{"formula": "ReCs₂F₆", "sg": "P3̄m1", "case": "(0001)-plane biaxial strain: +0.75%", "xc": "r²SCAN", "unit-cell parameter a [Å]": 6.343, "c [Å]": 4.903, "ρ_calc [g/cm^3]": 5.501, "nearest-neighbor distance averaged over all atoms [Å]": 2.229, "minimum first-shell distance around F [Å]": 1.977, "maximum distance from F to its first-shell neighbors [Å]": 1.977, "experiment": "unstrained ReCs2F6 (trigonal, P-3m1): a = 6.32, c = 4.99 Å"}
{"formula": "Ba₂HgSbBi", "sg": "Cmc2₁", "case": "(001)-plane biaxial strain: -1.5%", "xc": "r²SCAN", "unit-cell parameter a [Å]": 4.912, "b [Å]": 18.42, "c [Å]": 8.568, "ρ_calc [g/cm^3]": 6.907, "nearest-neighbor distance averaged over all atoms [Å]": 3.188, "minimum first-shell distance around Ba [Å]": 3.452}
{"formula": "Ni₃MnMg₂", "sg": "P6₃/mmc", "xc": "GGA-PBEsol", "unit-cell parameter a [Å]": 4.871, "c [Å]": 7.670, "ρ_calc [g/cm^3]": 5.893, "nearest-neighbor distance averaged over all atoms [Å]": 2.509, "smallest interatomic separation [Å]": 2.364}
{"formula": "Pd3Pb", "sg": "Pm-3m", "xc": "revPBE+D3", "unit-cell parameter a [Å]": 4.026, "experiment": "a = 4.022 Å (ordered Cu3Au type)"}
{"formula": "AlLaSe₂", "sg": "Cm", "case": "at 6 gigapascals", "xc": "HSE", "unit-cell parameter a [Å]": 8.130, "b [Å]": 8.212, "c [Å]": 5.811, "ρ_calc [g/cm^3]": 5.921, "nearest-neighbor distance averaged over all atoms [Å]": 2.581, "minimum first-shell distance around Al [Å]": 2.386}
{"formula": "2H-CuScO₂", "case": "under uniaxial strain of -1% in the [0001] direction", "xc": "r²SCAN", "unit-cell parameter a [Å]": 3.228, "c [Å]": 11.24, "ρ_calc [g/cm^3]": 4.601, "nearest-neighbor distance averaged over all atoms [Å]": 1.886, "minimum first-shell distance around O [Å]": 1.810, "maximum distance from O to its first-shell neighbors [Å]": 1.810, "experiment": "unstrained CuScO2 (P63/mmc): a = 3.218, c = 11.405 Å (250 K, diffraction)"}
{"formula": "CeY3Ag2", "sg": "P4/mmm", "xc": "GGA-PBEsol", "unit-cell parameter a [Å]": 3.540, "c [Å]": 11.82, "ρ_calc [g/cm^3]": 6.976, "nearest-neighbor distance averaged over all atoms [Å]": 3.141, "mean nearest-neighbour (NN) distance of cerium for a coordination number of 12 [Å]": 3.438}
{"formula": "RbClO₃", "sg": "R3m", "xc": "HSEsol", "unit-cell parameter a [Å]": 6.017, "c [Å]": 8.191, "experiment": "a = 6.09, c = 8.13 Å (G0_7 type)"}